DFT results

| Compound | Space group | Case | expt. | Functional | Remark | Result |
|---|---|---|---|---|---|---|
| PtCu2 | P-3m1 | (11-20) face, 6.7 Å film | - | r2SCAN+SOC | - | computed band gap 0.0 eV |
| Co2NiPt9 | P4/mmm | - | - | r²SCAN | - | field gradient Vzz (Co) -0.87 ×10²¹ V/m²; field gradient's asymmetry (Co) 0.00; quadrupole coupling size (Co) 8.84 MHz; highest NQR line (Co) 1.89 MHz; field gradient Vzz (Ni) -5.82 ×10²¹ V/m²; field gradient's asymmetry (Ni) 0.00 |
| PbAl2Se2S2 | Cccm | - | - | r2SCAN+rVV10 | - | electrons per atom (filled shells, Pb 6s) 2.0; band centre from the valence band top (filled shells, Pb 6s) -6.79 eV; electrons per atom (filled shells, Pb 6p) 1.4; electrons per atom (filled shells, Al 3p) 1.6; electrons per atom (filled shells, Se 4p) 4.6; band centre from the valence band top (filled shells, Se 4p) -1.91 eV |
| KYPdCl6 | P312 | - | - | r2SCAN+rVV10 | - | energy above hull 66 meV/atom; cohesive energy 3.87 eV/atom; density 2.88 g/cm³ |
| NbNiGa | F-43m | at 300 K | - | r²SCAN | - | cubic forces at classical thermal displacements percent of harmonic 12; four phonon percent of heat carrying phonons scattering 6; tunnelling percent of conductivity 0.00 |
| Hf2GaP | P6_3/mmc | - | - | HSE06 | - | bulk modulus 125 GPa |
| CaLaPd4Ga2 | P-6m2 | - | - | r²SCAN | - | electrons per atom (filled shells, Ga 4s) 1.3; band centre from the Fermi level (filled shells, Ga 4s) -6.70 eV; electrons per atom (filled shells, Ga 4p) 2.2; band centre from the Fermi level (filled shells, Ga 4p) -2.87 eV |
| VPtSSe3 | Pm | - | - | HSE06+D3(BJ) | - | volume 19 Å³ per atom |
| C4H6CuO6 | P2_1/c | - | - | r2SCAN+rVV10 | - | bulk over shear modulus 1.28; longitudinal sound speed 3.87 km/s; transverse sound speed 2.39 km/s; mean sound speed 2.64 km/s; Debye temperature 381 K; minimum lattice thermal conductivity 1.1 W/(m K) |
| BaZnAl4Si2 | P4/mmm | - | - | PBEsol | - | shear modulus 30 GPa; Young's modulus 76 GPa |
| InSbSe | Pm | Se-site vacancy (VSe), site 1b at 0.08 0.5 0.81, in the growth that favours it most | - | r2SCAN+rVV10 with HSE06 band edges | - | formation energy with Fermi level at valence band top (charge +2) 1.85 eV; formation energy with Fermi level at valence band top (charge +1) 1.57 eV; formation energy with Fermi level at valence band top (charge 0) 1.38 eV; formation energy with Fermi level at valence band top (charge -1) 2.52 eV |
| In2TeSe4 | I4/m | - | - | r²SCAN | - | band gap's slope at 300 K -0.97 meV/K; band gap's zero point shift -122 meV; band gap's shift at 300 K -350 meV; band gap's change from 0 to 300 K -228 meV; mean electronic permittivity 9.10 |
| Zn3TeSe2 | Cc | - | - | strained cells' stresses (r2SCAN+rVV10) | - | longitudinal modulus, as AMSET was given it 99 GPa |
| ordered Hf0.75Ti0.25Te2 | R-3m | - | - | r2SCAN+rVV10 | - | elastic constant (C11) 75.8 GPa; elastic constant (C12) 16.0 GPa; elastic constant (C13) 9.6 GPa; elastic constant (C33) 35.4 GPa; elastic constant (C44) 6.2 GPa; elastic constant (C14) 0.7 GPa |
| cubic CoAl(111)/orthorhombic CaH2(001) stack | - | - | - | r2SCAN+rVV10 with HSE06 band edges | this method failed a lab check: a barrier's change between two metals on one substrate | electron barrier 1.29 eV; hole barrier 2.84 eV |
| Ca5Ni2 | C2/c | - | - | r²SCAN | - | formation energy 0.0 eV per atom |
| Ba2Zr7O16 | R-3 | - | - | r2SCAN with spin–orbit coupling | - | valence spin splitting 0.00 meV; valence spin splitting coefficient α 0.00 eV Å; conduction spin splitting 0.00 meV; conduction spin splitting coefficient α 0.00 eV Å |
| Ni3In | P63/mmc | +1.5% biaxial strain in the (11-20) plane | - | PET-OMat-S (machine-learned potential) | - | volume 13 Å³ per atom |
| BaSnO3 | Pm-3m | at 12 GPa | BaSnO3 (Pm-3m) at ambient pressure: shear modulus = 99.9 GPa (polycrystal, 95% dense, ultrasonic pulse-echo); BaSnO3 (cubic, Pm-3m) at ambient pressure: Young's modulus = 244 GPa (ceramic, 298 K, about 95% dense) | r²SCAN | - | shear modulus (Hill average) 123.0 GPa; Young's modulus (Hill average) 309.7 GPa; elastic constant C11 393.0 GPa; elastic constant C12 125.0 GPa; elastic constant C44 116.1 GPa |
| TaV5 | P6_3/mmc | - | - | r²SCAN | - | field gradient Vzz (Ta) -3.90 ×10²¹ V/m²; field gradient's asymmetry (Ta) 0.00; quadrupole coupling size (Ta) 299 MHz; highest NQR line (Ta) 64.0 MHz |
| BaEuAg2Cu2Ge4 | C222 | +2% uniaxial strain along [001], other dimensions held | - | CHGNet 0.3.0 (machine-learned potential) | - | energy relative to the unstrained cell 1.609 meV/atom; uniaxial stress, positive in tension 1.171 GPa |
| CrRu6Al5 | Cmmm | - | - | r²SCAN | - | electrons per atom (filled shells, Cr 3d) 4.9; band centre from the Fermi level (filled shells, Cr 3d) -2.83 eV; electrons per atom (filled shells, Ru 4d) 7.5; band centre from the Fermi level (filled shells, Ru 4d) -2.37 eV; electrons per atom (filled shells, Al 3p) 2.0; band centre from the Fermi level (filled shells, Al 3p) -3.74 eV |
| Na3ScPu2Se6 | C2/m | - | - | r2SCAN+rVV10 shifted to the HSE06 gap | - | direct absorption at 589 nm 0.00 per μm |
| ordered Ga2Te0.5S1.5Se | Cm | - | - | WC | - | hole mass (harmonic mean over directions) 0.465 m_e |